First-principles data

With r2SCAN+U, we obtain for monoclinic F6Ge2Mn [C2/c, monoclinic] a magnitude of e²qQ/h at the Ge site of 92.7 MHz and a highest NQR transition frequency for Ge of 15.1 MHz. With r2SCAN+rVV10, we obtain for monoclinic Ba4BrClSe2 [P2/m, monoclinic] a magnitude of e²qQ/h at the Cl site of 1.28 MHz and a highest NQR transition frequency for Cl of 0.651 MHz. With r2SCAN, we obtain for orthorhombic GeLa2N5Nb [Cmc21, orthorhombic] a magnitude of e²qQ/h at the Nb site of 36.2 MHz and a highest NQR transition frequency for Nb of 5.78 MHz. With r2SCAN+rVV10, we obtain for monoclinic Cl2Cs2I4Re [C2/m, monoclinic] a magnitude of e²qQ/h at the Re site of 620 MHz, a highest NQR transition frequency for Re of 186 MHz, a Cl-site Vzz of 14.4 ×10²¹ V/m², an EFG asymmetry parameter η at the Cl site of 0.00, a magnitude of e²qQ/h at the Cl site of 28.5 MHz and a highest NQR transition frequency for Cl of 14.3 MHz. With r2SCAN, we obtain for orthorhombic CaCu2La [Amm2, orthorhombic] a magnitude of e²qQ/h at the La site of 20.7 MHz and a highest NQR transition frequency for La of 4.23 MHz. With r2SCAN, we obtain for orthorhombic NRuY3 [Cmcm, orthorhombic] a magnitude of e²qQ/h at the N site of 0.515 MHz and a highest NQR transition frequency for N of 0.492 MHz. Calculations on orthorhombic Ca2N4NaRe [Pmn21, orthorhombic] with r2SCAN yield a magnitude of e²qQ/h at the Ca site of 2.23 MHz, a highest NQR transition frequency for Ca of 0.447 MHz, a Re-site Vzz of 20.0 ×10²¹ V/m², an EFG asymmetry parameter η at the Re site of 0.41, a magnitude of e²qQ/h at the Re site of 938 MHz and a highest NQR transition frequency for Re of 273 MHz. Calculations on tetragonal Ge3La2Rh4Sb [P-4m2, tetragonal] with r2SCAN yield a magnitude of e²qQ/h at the Sb site of 220 MHz and a highest NQR transition frequency for Sb of 66.1 MHz. Calculations on tetragonal Ca2GaGe2 [P4/mbm, tetragonal] with r2SCAN yield a magnitude of e²qQ/h at the Ga site of 12.3 MHz, a highest NQR transition frequency for Ga of 6.14 MHz, a Ge-site Vzz of -15.7 ×10²¹ V/m², an EFG asymmetry parameter η at the Ge site of 0.23, a magnitude of e²qQ/h at the Ge site of 74.5 MHz and a highest NQR transition frequency for Ge of 12.4 MHz. With r2SCAN+rVV10, we obtain for rhombohedral Br3CaNa [R-3, rhombohedral] a magnitude of e²qQ/h at the Ca site of 0.179 MHz, a highest NQR transition frequency for Ca of 0.038 MHz, a Br-site Vzz of -6.60 ×10²¹ V/m², an EFG asymmetry parameter η at the Br site of 0.21, a magnitude of e²qQ/h at the Br site of 49.3 MHz and a highest NQR transition frequency for Br of 24.8 MHz. With r2SCAN, we obtain for tetragonal Ni2P4Sr [I4/mmm, tetragonal] a magnitude of e²qQ/h at the Ni site of 3.25 MHz, a highest NQR transition frequency for Ni of 1.62 MHz, a P-site Vzz of 7.18 ×10²¹ V/m² and an EFG asymmetry parameter η at the P site of 0.58. With r2SCAN, we obtain for orthorhombic C2LuNi [Amm2, orthorhombic] a magnitude of e²qQ/h at the Ni site of 2.67 MHz, a highest NQR transition frequency for Ni of 1.46 MHz, a C-site Vzz of -2.58 ×10²¹ V/m² and an EFG asymmetry parameter η at the C site of 0.24. With r2SCAN+U, we obtain for Cu6MgOF11 [P1] a magnitude of e²qQ/h at the O site of 1.23 MHz and a highest NQR transition frequency for O of 0.326 MHz. With r2SCAN, we obtain for ScGa6Al2 [P21/c] a magnitude of e²qQ/h at the Al site of 5.39 MHz and a highest NQR transition frequency for Al of 1.45 MHz. Calculations on monoclinic CuGd2KMo4O16 [C2/c, monoclinic] with r2SCAN yield a magnitude of e²qQ/h at the Gd site of 153 MHz, a highest NQR transition frequency for Gd of 80.0 MHz, a Cu-site Vzz of 3.36 ×10²¹ V/m², an EFG asymmetry parameter η at the Cu site of 0.62, a magnitude of e²qQ/h at the Cu site of 17.9 MHz and a highest NQR transition frequency for Cu of 9.51 MHz. With r2SCAN+rVV10, we obtain for Al(SH)S [Cmc21] a magnitude of e²qQ/h at the H site of 0.146 MHz and a highest NQR transition frequency for H of 0.111 MHz. Calculations on BaCu2GaAl2 [Cmcm] with r2SCAN yield a magnitude of e²qQ/h at the Cu site of 8.83 MHz, a highest NQR transition frequency for Cu of 4.63 MHz, a Ga-site Vzz of -3.88 ×10²¹ V/m², an EFG asymmetry parameter η at the Ga site of 0.35, a magnitude of e²qQ/h at the Ga site of 16.0 MHz and a highest NQR transition frequency for Ga of 8.18 MHz. With r2SCAN+rVV10, we obtain for rhombohedral HgK2Na2P2 [R-3m, rhombohedral] a magnitude of e²qQ/h at the Na site of 3.98 MHz, a highest NQR transition frequency for Na of 1.99 MHz, a P-site Vzz of 5.41 ×10²¹ V/m² and an EFG asymmetry parameter η at the P site of 0.00. Calculations on monoclinic CoMgMnO4 [P2/m, monoclinic] with r2SCAN+U yield a magnitude of e²qQ/h at the Co site of 104 MHz, a highest NQR transition frequency for Co of 21.7 MHz, a Mn-site Vzz of 2.21 ×10²¹ V/m², an EFG asymmetry parameter η at the Mn site of 0.73, a magnitude of e²qQ/h at the Mn site of 17.6 MHz and a highest NQR transition frequency for Mn of 4.87 MHz. With r2SCAN+rVV10, we obtain for cubic Cl12Mg3Rb4Sn [Im-3m, cubic] a magnitude of e²qQ/h at the Mg site of 5.55 MHz, a highest NQR transition frequency for Mg of 1.66 MHz and a Sn-site Vzz of 0.00 ×10²¹ V/m². Calculations on orthorhombic B3HfTi [Cmcm, orthorhombic] with r2SCAN yield a magnitude of e²qQ/h at the Ti site of 14.1 MHz and a highest NQR transition frequency for Ti of 2.88 MHz. Calculations on rhombohedral Ba3CaO6Rh [R-3c, rhombohedral] with r2SCAN yield a magnitude of e²qQ/h at the Ca site of 5.95 MHz, a highest NQR transition frequency for Ca of 1.28 MHz, a Rh-site Vzz of -17.3 ×10²¹ V/m², an EFG asymmetry parameter η at the Rh site of 0.09, an O-site Vzz of 9.58 ×10²¹ V/m² and an EFG asymmetry parameter η at the O site of 0.07. Calculations on rhombohedral GdLaS2 [R-3m, rhombohedral] with r2SCAN yield a magnitude of e²qQ/h at the Gd site of 37.2 MHz, a highest NQR transition frequency for Gd of 18.8 MHz, a S-site Vzz of -0.09 ×10²¹ V/m², an EFG asymmetry parameter η at the S site of 0.26, a magnitude of e²qQ/h at the S site of 0.154 MHz and a highest NQR transition frequency for S of 0.078 MHz. With r2SCAN+rVV10, we obtain for monoclinic K2SrTe4Th [P2/m, monoclinic] a magnitude of e²qQ/h at the Th site of 1058 MHz and a highest NQR transition frequency for Th of 301 MHz. Calculations on orthorhombic InMg2Sc [Cmcm, orthorhombic] with r2SCAN yield a magnitude of e²qQ/h at the Mg site of 3.91 MHz, a highest NQR transition frequency for Mg of 1.15 MHz, an In-site Vzz of 7.33 ×10²¹ V/m², an EFG asymmetry parameter η at the In site of 0.56, a magnitude of e²qQ/h at the In site of 137 MHz and a highest NQR transition frequency for In of 22.2 MHz. Calculations on trigonal Ca2Ga2S3Se2 [P-3m1, trigonal] with r2SCAN+rVV10 yield a magnitude of e²qQ/h at the Ga site of 30.7 MHz, a highest NQR transition frequency for Ga of 15.3 MHz, a Se-site Vzz of -19.9 ×10²¹ V/m² and an EFG asymmetry parameter η at the Se site of 0.00. With r2SCAN+U, we obtain for Tutton salt Rb2Co(SeO4)2·6H2O a magnitude of e²qQ/h at the Co site of 106 MHz, a highest NQR transition frequency for Co of 22.5 MHz, a Se-site Vzz of -1.53 ×10²¹ V/m² and an EFG asymmetry parameter η at the Se site of 0.76. With r2SCAN, we obtain for barite-type barium chromate a magnitude of e²qQ/h at the Cr site of 5.57 MHz and a highest NQR transition frequency for Cr of 2.80 MHz. Measurements on it find a quadrupole coupling of 4.9 MHz (for Cr, for ⁵³Cr, at room temperature, by nuclear magnetic resonance, on a powder). With r2SCAN+rVV10, we obtain for CsBePaS4 [P21/m] a magnitude of e²qQ/h at the Be site of 0.160 MHz, a highest NQR transition frequency for Be of 0.090 MHz, a Pa-site Vzz of 40.5 ×10²¹ V/m² and an EFG asymmetry parameter η at the Pa site of 0.85. Calculations on rhombohedral AlZn [R-3m, rhombohedral] with r2SCAN yield a magnitude of e²qQ/h at the Al site of 0.951 MHz and a highest NQR transition frequency for Al of 0.285 MHz. With r2SCAN, we obtain for Rb2NiCo2S4 [Fmmm] a magnitude of e²qQ/h at the Ni site of 46.2 MHz, a highest NQR transition frequency for Ni of 24.6 MHz, a Co-site Vzz of 9.28 ×10²¹ V/m², an EFG asymmetry parameter η at the Co site of 0.94, a magnitude of e²qQ/h at the Co site of 94.2 MHz and a highest NQR transition frequency for Co of 18.3 MHz. Calculations on tetragonal AlIr2Mn2SiTi2 [P-4m2, tetragonal] with r2SCAN yield a magnitude of e²qQ/h at the Al site of 0.727 MHz and a highest NQR transition frequency for Al of 0.198 MHz.